Calculated properties

- Rb in I4/mmm, no. 139: PBEsol+D3(BJ) density of states within about 0.2 eV of the Fermi level 0.874 states/eV per atom, mean Fermi velocity 7.220 10⁵ m/s, energy relative to the bcc structure -0.08 meV/atom
- Sc2O2S in P63/mmc, no. 194: r²SCAN volume 13.6 Å³ per atom; vs measured: volume 13.43 Å³/atom (diffraction)
- Ba3Ru4As4 in I-43m, no. 217: GGA-PBE calculated band gap 0.00 eV
- CuNbO3 in R3c, no. 161: r2SCAN+rVV10 formation energy -2.14 eV per atom